Crystal  Symmetry  experiment  Theory  Atomic volume [Å³ per atom]
Au4Ca3Mg  P4/mmm  -  r2SCAN meta-GGA  22
Nb5O9Sr2  P4/mmm  volume = 12.90 Å³/atom (293 K, diffraction)  r2SCANh  13
CaCo2GeSi  I4mm  -  SevenNet-l3i5 (machine-learned potential)  16
Ag6AlF12  R-3  -  r2SCAN meta-GGA  14